| crystal | space group | system | method | remark | result | measured |
|---|---|---|---|---|---|---|
| rhombohedral KLuS2 (0001)/orthorhombic Ta3N5 (001) stack | - | - | r2SCAN+rVV10 with HSE06 band edges | - | valence band offset (KLuS2 relative to Ta3N5) 0.112 eV; conduction band offset (KLuS2 relative to Ta3N5) 1.16 eV | - |
| Sr2C3 | Fdd2, orthorhombic | hole transport | r2SCAN+SOC | The undoped crystal's own electrons and holes change the coefficient by 10 μV/K or more up to 10¹⁸ per cm³ at 900 K, and the second set's often at heavier doping and lower temperature too. Those values hang on the gap, and on giving electrons and holes the same relaxation time. r2SCAN usually makes a gap too narrow. HSE06 gives these bands a gap of 1.70 eV | highest power factor normalised by the relaxation time at 300 K 9.3 ×10¹⁰ W/(m K² s); highest power factor normalised by the relaxation time at 600 K 22 ×10¹⁰ W/(m K² s); highest power factor normalised by the relaxation time at 900 K 31 ×10¹⁰ W/(m K² s) | - |
| CuIn4SnS8 | R3m, rhombohedral | - | DFT-r2SCAN | - | E_form -0.65 eV per atom | - |
| TiZn4 | Imma, orthorhombic | - | DFT-r2SCAN | - | stiffness matrix element C44 29.1 GPa; stiffness matrix element C55 67.8 GPa; stiffness matrix element C66 41.7 GPa | - |
| ThSe2 | Pnma | - | r2SCAN+rVV10 | - | electron density-of-states effective mass 0.78 m0; conduction band effective density of states Nc at 300 K 1.7e+19 cm⁻³; gap to the next-higher conduction band 0.64 eV; valence-band hole effective mass 0.55 m0; hole density-of-states effective mass 0.59 m0; effective density of states in the valence band at 300 K 1.1e+19 cm⁻³ | - |
| cubic MgTe2 (100)/tetragonal SnO2 (100) stack | - | - | r2SCAN+rVV10 | - | work of interfacial separation 1.10 J/m²; smallest cross-interface atomic separation 1.98 Å; interface dipole -0.572 eV | - |
| SrNiAlGe2 | I4mm | - | DFT-HSE06 | - | density of states within about 0.2 eV of the Fermi energy 0.270 states/eV per atom | - |
| HfZrO4 | Pc, monoclinic | aluminum-yttrium pair (AlZr–YZr), alloy in an ordered configuration | PBE0 | - | binding energy ((Al(Zr)–Y(Zr)) (q = 0) from Al(Zr) (q = 0) + Y(Zr) (q = 0), energy released on pairing) 1.28 eV; binding energy ((Al(Zr)–Y(Zr)) (q = -2) from Al(Zr) (q = -1) + Y(Zr) (q = -1), energy released on pairing) -0.04 eV | - |
| antifluorite Na2S | Fm-3m, cubic | nickel substituting for sodium (NiNa), under the most favorable growth conditions for the defect | r2SCAN with HSE06 band edges | - | defect formation energy E^f for a mid-gap Fermi level 1.37 eV | - |
| (10-14) CdS surface | R3m, rhombohedral | top layer Cd, then S, from the bulk band edges | r2SCAN+rVV10 | - | surface electron affinity χ 4.97 eV | CdS (P63mc): surface electron affinity = 4.8 eV (single crystal, photoemission) |
| NbI5 | P-1 | on the r2SCAN+rVV10 structure | QSGW with the vertex | - | calculated bandgap energy 1.49 eV | NbI5 (phase not stated): band gap = 1.0 eV |
| Na3Sc2(BO3)3 | R-3c, rhombohedral | - | DFT-r2SCAN | - | E_form -2.85 eV per atom | - |
| KAgHgS2 | P-1 | - | MGGAC | - | calculated bandgap energy 1.04 eV | - |
| VCuZn6 | P4/mmm | - | DFT-r2SCAN | - | partial DOS of V 3d states at EF per eV and V atom 1.25; partial DOS of Cu 3d states at EF per eV and Cu atom 0.11; partial DOS of Zn 3d states at EF per eV and Zn atom 0.010 | - |
| NaReN2 | P6_3/mmc, hexagonal | temperature: 300 | Boltzmann equation in the hybrid HSE06 | - | average κL at 300 K (HSE06, BTE) 71.30 W/m·K; lattice contribution to the thermal conductivity at 300 K, minimized over direction (Boltzmann equation, HSE06 hybrid functional) 8.43 W/m·K; max/min LTC anisotropy at 300 K (DFT-HSE06 + BTE) 12.19; mean relative phonon linewidth at 300 K (BTE, HSE06) 0.43 %; coherence (tunnelling) conductivity normalised to total κL at 300 K (HSE06 + BTE) 0.07 % | - |
| Sc8MgNi2 | C2/m, monoclinic | - | DFT-r2SCAN | - | V/N 21.9 Å3/atom | - |